tetragonal FeNi4 [No. 87] was studied in MACE-MPA-0 (machine-learned potential), where its volume equals 11 Å³ per atom.
monoclinic Dy4MgS7 [No. 8] was studied in r2SCAN+rVV10, where its volume equals 22 Å³ per atom.
monoclinic MnV2O6 was studied in r2SCAN+U+rVV10, where its volume equals 11 Å³ per atom. Experiment gives MnV2O6 (C2/m) a volume of 11.39 Å³/atom (diffraction).
Within hybrid DFT (HSE06), Sc8AsP5S2 [Immm] is found to have a volume of 19 Å³ per atom.
Ti2ZnN [P63/mmc] was studied in DFT-PBEsol, where its volume equals 13 Å³ per atom.
Ca2GeS4 [Ama2] was studied in DFT (r2SCAN), where its volume equals 23 Å³ per atom.
cubic ZrAuGa [No. 216] was studied in DFT (r2SCAN), where its volume equals 20 Å³ per atom.
Within DFT (r2SCAN), Zr3N4 [I4/mmm] is found to have a volume of 13 Å³ per atom. Experiment gives Zr3N4 (I-43d) a volume of 10.94 Å³/atom (diffraction).
Within r2SCAN+rVV10, monoclinic Ga3SiCN3 [No. 6] is found to have a volume of 11 Å³ per atom.
Li2AgF6 [P42/mnm] was studied in hybrid DFT (HSE06), where its volume equals 12 Å³ per atom.
triclinic C7H14ClN10O6Pr [No. 2] was studied in r2SCAN+rVV10, where its volume equals 10 Å³ per atom.
L11 NiCu [No. 166] was studied in DFT-PBEsol, where its volume equals 11 Å³ per atom.